r2SCAN with HSE06 band edges gives Ca on K's site in KCa4(BO3)3 (space group Ama2) (in the growth that favours it most) a defect formation energy at mid-gap of -0.27 eV. DFT-PBEsol predicts that hexagonal LiY$_2$C$_3$O$_9$F (space group #187) (remark: doubtful) has a conduction-band effective mass of 1.81 m_e. DFT (r2SCAN) predicts that RaRu2Xe5F22 (space group Fmmm) has a volume per atom of 19.5 Å3/atom. r2SCAN+rVV10 gives monoclinic CuCrP$_2$S$_6$ (space group #14) a mean on-site force constant Φ$_{ii}$ of Cu of 98 N/m, a mean on-site force constant Φ$_{ii}$ of Cr of 173 N/m, a mean on-site force constant Φ$_{ii}$ of P of 370 N/m and a mean on-site force constant Φ$_{ii}$ of S of 167 N/m. r2SCAN+rVV10 predicts that triclinic GaSnTaO$_6$ (space group #2) has a volume per atom of 10.9 Å3/atom. DFT (r2SCAN) predicts that monoclinic BiCd(BF$_4$)F$_6$ (space group #14) has a per-atom electron population of the occupied B(2p) states of 0.8, a DOS-weighted average of E − E$_{VBM}$ over occupied B 2p states of -4.19 eV, a per-atom electron population of the occupied F(2p) states of 5.6 and a DOS-weighted average of E − E$_{VBM}$ over occupied F 2p states of -1.48 eV. DFT (r2SCAN) gives orthorhombic Sr$_{10}$Al$_4$Si$_6$O (space group #71) a N(E$_F$) of 0.16 per eV per atom. r2SCAN+rVV10 gives a-Zr$_{0.82}$Sc$_{0.18}$O$_{1.91}$ (remark: a learned potential made the glass) a mass density (ρ) of 5.27 g/cc. r2SCAN with HSE06 band edges predicts that Li on Be's site in LiBeN (space group P21/c) (in the growth that favours it most) has a defect formation energy at the valence band maximum (q = 0) of 1.67 eV and a defect formation energy at the valence band maximum (q = -1) of 2.93 eV. DFT (r2SCAN) gives trigonal InGa$_2$Al$_3$Sb$_6$ (space group #156) ((11$\bar{2}$0) biaxial strain, ε = -1%) a lowest optical phonon frequency at Γ (imaginary shown as negative) of 28.99 cm^-1. r2SCAN+rVV10 predicts that amorphous Sb33Ge31S36 (remark: a learned potential made the glass) has a mass density (ρ) of 4.60 g/cc. DFT (r2SCAN) gives tetragonal Ca$_3$Sn$_2$ (space group #127) a per-atom electron population of the occupied Sn(5s) states of 1.7, a mean energy of the filled tin 5s states measured from the Fermi level of -7.06 eV, a per-atom electron population of the occupied Sn(5p) states of 3.9 and a mean energy of the filled tin 5p states measured from the Fermi level of -1.66 eV. optB86b-vdW predicts that hexagonal GeSb$_4$Te$_7$ has a computed bandgap energy of 0.26 eV. As measured, GeSb4Te7 (amorphous) has an optical gap of 0.5 eV (film, optical transmission). DFT (r2SCAN) gives Y5O4(TeO3)2Cl3 (space group C2/m) a conduction-band effective mass of 1.20 m_e. DFT (r2SCAN) gives the orthorhombic RhCuGa$_2$(001) surface (space group #67) (top layer half a plane of Ga, then Rh) a work function φ of 4.58 eV. DFT (r2SCAN) gives orthorhombic Sc$_3$Ni (space group #71) a per-atom electron population of the occupied Sc(3d) states of 1.9, a mean energy of the filled scandium 3d states measured from the Fermi level of -1.30 eV, a per-atom electron population of the occupied Ni(3d) states of 8.9 and a mean energy of the filled nickel 3d states measured from the Fermi level of -2.22 eV. HSE06+D3(BJ) gives orthorhombic InGaSe$_3$ (space group #36) a volume per atom of 24.5 Å3/atom. DFT (r2SCAN) predicts that tetragonal Sr$_2$MgIn$_3$Sn$_4$ (space group #115) has a DOS at the Fermi level (SOC included) of 0.29 per eV per atom. r2SCAN+rVV10 predicts that a R$\bar{3}$m NaYS$_2$ (10$\bar{1}$4)/P4$_2$/mnm SnO$_2$ (100) stack has a work of separation of 0.625 J/m^2, a minimum interfacial distance of 2.38 angstrom and a potential step due to the interface dipole of -1.07 eV. r2SCAN+rVV10 gives tetragonal ZnSnSb$_2$ (space group #122) an elastic modulus c$_{11}$ of 74.1 GPa, an elastic modulus c$_{12}$ of 38.5 GPa, an elastic modulus c$_{13}$ of 37.6 GPa, an elastic modulus c$_{33}$ of 75.2 GPa, an elastic modulus c$_{44}$ of 35.3 GPa and an elastic modulus c$_{66}$ of 35.8 GPa. DFT (r2SCAN) predicts that cubic BaAgSi (space group #198) has a lightness (L*) of 75, a CIE 1976 a* coordinate of -4, a CIELAB b* (+ yellow, − blue) of -1 and a chroma in the CIE L*a*b* colour space of 4. DFT (r2SCAN) gives rhombohedral Li$_8$PtO$_6$ (space group #148) a volume per atom of 8.4 Å3/atom. DFT (r2SCAN) predicts that monoclinic La$_3$Au$_8$Sn$_3$ (space group #12) has an enthalpy of formation of -0.69 eV atom⁻¹. DFT (r2SCAN) predicts that the monoclinic Zr$_2$NiGa$_3$(20$\bar{1}$) surface (space group #8) has an E$_{ad}$ (intact NH$_3$, r2SCAN) of -1.24 eV. optB88-vdW gives CaCu2GeSe4 (space group I-4) (remark: doubtful: it includes the strain energy of another functional's geometry) an enthalpy of formation of -0.57 eV atom⁻¹. r2SCAN+rVV10 gives a P6/mmm YSi$_2$ (11$\bar{2}$0)/R$\bar{3}$m Ge$_4$As$_2$Te$_7$ (0001) stack (remark: this method failed a lab check: work of separation) a work of separation of 0.606 J/m^2. DFT (r2SCAN) predicts that tetragonal VNiPt$_2$ (space group #139) has a magnetic moment of 0.00 Bohr magnetons per atom. r2SCAN with spin–orbit coupling predicts that holes in CaAg2PdF6 (space group C2/m) (remark: The undoped crystal's own electrons and holes change the coefficient by 10 μV/K or more up to 10¹⁸ per cm³ at 900 K, and the second set's often at heavier doping and lower temperature too. Those values hang on the gap, and on giving electrons and holes the same relaxation time. r2SCAN usually makes a gap too narrow. HSE06 gives these bands a gap of 3.35 eV; The holes are so heavy that they may hop rather than move in bands, which the calculation assumes) has a Seebeck coefficient S at T = 300 K and doping concentration 1e+18 cm⁻³ of 780 μV/K, a Seebeck coefficient S at T = 300 K and doping concentration 1e+19 cm⁻³ of 582 μV/K, a Seebeck coefficient S at T = 300 K and doping concentration 1e+20 cm⁻³ of 383 μV/K and a Seebeck coefficient S at T = 300 K and doping concentration 1e+21 cm⁻³ of 182 μV/K. mBEEF gives hexagonal MgBe$_3$Se$_4$ (space group #186) a conduction-band effective mass of 0.48 m_e. DFT (r2SCAN) gives orthorhombic AuSn$_5$ (space group #65) an ε″ (interband, 3 eV) of 8.5 and an ε″ (interband, 5 eV) of 2.6. r2SCAN+rVV10 shifted to the HSE06 gap gives rhombohedral Na$_3$BiCl$_6$ (space group #148) an E$_{onset}$ (direct absorption, α = 1/μm) of 5.17 eV, a computed absorption edge offset above E$_g$ of 0.23 eV, an E$_{onset}$ (direct absorption, α = 10/μm) of 5.17 eV, an absorption coefficient at 589 nm from direct transitions of 0.00 per μm and a limiting efficiency of a 0.5-micrometre-thick solar cell based on the direct absorption spectrum of 0.0 %. hybrid DFT (HSE06) gives tetragonal Cu$_3$AsS$_4$ a computed bandgap energy of 0.73 eV. When it is measured, the band gap is 1.2 eV.